NaCeP2S6 (P-1)
functional: r2SCAN meta-GGA
me* (DOS): 19 mₑ
effective DOS Nc (T = 300 K): 2.1e+21 cm^-3
E(next same-spin CB) − E(lowest CB): 0.00 eV
energy separation to the opposite-spin conduction band minimum: 0.73 eV
hole DOS effective mass: 16 mₑ
effective density of states in the valence band at 300 K: 1.6e+21 cm^-3

Pmn21 WTe2(001) on I4/mmm PbF4(001)
functional: r²SCAN+rVV10 with HSE06 band edges
remark: this method failed a lab check: a barrier's change between two metals on one substrate
n-type Schottky barrier height: -0.01 eV
p-type Schottky barrier height: 3.77 eV

CuAu6Sn (P4/mmm)
functional: r2SCAN meta-GGA
ε2^inter(3 eV): 8.5
ε2^inter(5 eV): 5.7

hcp titanium, (101̄0) plane strained biaxially by -2.4%
functional: AM05
remark: without LO-TO splitting
highest Γ-point phonon frequency: 228 1/cm

HgHBr (P1)
functional: r2SCAN meta-GGA
direction-averaged optical dielectric constant: 3.655
polarization-averaged long-wavelength refractive index: 1.912

Na₂MgMn₂P₂F₂ (I4/mmm)
functional: r²SCANh
band gap calculated with the r2SCANh hybrid functional: 1.63 eV
r²SCANh direct–fundamental gap difference: 0.26 eV

Y-Ti-Sn compound YTi₆Sn₄ (R3̄m)
functional: r2SCAN meta-GGA
logarithmic volume derivative of the magnetic moment: 1.26
bulk modulus of elasticity: 100 GPa

cesium cerium selenide CsCeSe₂ (P6₃/mmc)
functional: r²SCAN+rVV10 shifted to the HSE06 gap
optical absorption edge at 1 μm⁻¹ (direct transitions only): 2.82 eV
optical absorption edge at 10 μm⁻¹ (direct transitions only): 4.69 eV
direct optical absorption coefficient α at λ = 589 nm: 0.00 per μm

CuAg5 (P4/mmm)
functional: r2SCAN meta-GGA
remark: metallic, and in good metals electrons carry most of the heat
Wiedemann–Franz estimate of κe at T = 300 K: 320 W m⁻¹ K⁻¹
minimum lattice thermal conductivity κ_min: 0.63 W m⁻¹ K⁻¹

barium lead zirconium oxide Ba₂PbZrO₆ (Fm3̄m)
functional: r2SCAN meta-GGA
computed lowest direct energy gap with spin–orbit effects: 2.86 eV

cesium chromium sulfide CsCr₅S₈ (C2/m), calculated at 300 K
functional: r2SCAN meta-GGA
cutoff frequency for 50% of the phonon heat transport: 82 1/cm
cutoff frequency for 90% of the phonon heat transport: 187 1/cm

Tm-Zn compound TmZn (Pm3̄m)
functional: MS2
polycrystalline shear modulus G: 36.7 GPa
isotropic Young's modulus: 94.2 GPa
isotropic Poisson's ratio: 0.282
elastic constant C11: 102 GPa
elastic constant C12: 57.1 GPa
elastic constant C13: 57.1 GPa
experimental value: shear modulus = 38.1 GPa (single crystal, 300 K, Hill average of measured single-crystal elastic constants), Young's modulus = 97 GPa (single crystal, 300 K, Hill average of measured single-crystal elastic constants), Poisson's ratio = 0.27 (single crystal, 300 K, Hill average of measured single-crystal elastic constants), C11 = 103 GPa (300 K), C12 = 55.23 GPa (300 K)

Ge₄Si₁₁C (Cm), neutral Si monovacancy (V_Si) (site 7 of 11), 32-atom simulation cell, with respect to the elemental phases
functional: PET-OMat-S (machine-learned potential)
E_f: 2.6 eV

amorphous Hf0.8Al0.2O1.16N0.5 on InGaAs2
functional: r²SCAN with hybrid band edges
remark: a learned potential made the glass; this method failed its lab check
CBO (barrier for electrons): 2.188 eV
VBO (barrier for holes): 1.612 eV

Zr-Co-In compound Zr₄Co₃In₁₆ (P4/mmm)
functional: r2SCAN meta-GGA
DOS at the Fermi level: 0.44 per eV per atom

Nb-Au-Al compound NbAu₈Al₂ (C2/m)
functional: r2SCAN meta-GGA
electric field gradient Vzz at Nb: 4.02 ×10²¹ V/m²
Nb quadrupolar coupling magnitude: 31.1 MHz
frequency of the uppermost Nb NQR line: 5.16 MHz
electric field gradient Vzz at Al: 1.81 ×10²¹ V/m²
(Vxx − Vyy)/Vzz at the Al site: 0.80

LaNb7O19 (P321)
functional: r2SCAN meta-GGA
electron Fröhlich coupling constant: 4.47
electron-polaron binding energy Eb: 389 meV
⟨ħω_LO⟩: 81 meV

K3YF6 (P21/c), holes
functional: r²SCAN + SOC
remark: The holes are so heavy that they may hop rather than move in bands, which the calculation assumes
peak relaxation-time-normalized power factor at 300 K: 4.6 ×10¹⁰ W/(m K² s)
peak relaxation-time-normalized power factor at 600 K: 4.0 ×10¹⁰ W/(m K² s)
peak relaxation-time-normalized power factor at 900 K: 3.8 ×10¹⁰ W/(m K² s)

sodium silver bismuth sulfide Na₂AgBiS₄ (P2)
functional: GAM
remark: doubtful: it includes the strain energy of another functional's geometry
relative energy E_rel (reference: I4̄ ordering): 48.88 meV per atom

clinoenstatite (magnesium metasilicate) (P2₁/c), O monovacancy (V_O), 4e (0.39, 0.22, 0.51), under optimal growth conditions for forming this defect
functional: r²SCAN with HSE06 band edges
remark: further charges may be stable
energy of formation for net charge +2 with the electron chemical potential at the VBM: -4.96 eV
energy of formation for net charge 0 with the electron chemical potential at the VBM: 1.35 eV
energy of formation for net charge -1 with the electron chemical potential at the VBM: 7.95 eV
energy of formation for net charge -2 with the electron chemical potential at the VBM: 14.92 eV

HHgOF (Pnma)
functional: SevenNet-l3i5 (machine-learned potential)
remark: without LO-TO splitting
highest Γ-point phonon frequency: 3254 1/cm

PaIBr₆ (C2/m)
functional: r²SCAN+rVV10
cell volume per atom: 40 Å³/atom

Cs6CaS4 (P63mc)
functional: r²SCAN+rVV10
square root of the per-axis mean-square displacement (MSD) of Cs at 298 K: 0.176 Å
square root of the per-axis mean-square displacement (MSD) of Ca at 298 K: 0.134 Å
square root of the per-axis mean-square displacement (MSD) of S at 298 K: 0.156 Å

rhombohedral NdOF (R-3m)
functional: r2SCAN meta-GGA
highest polar longitudinal optical phonon frequency: 554 1/cm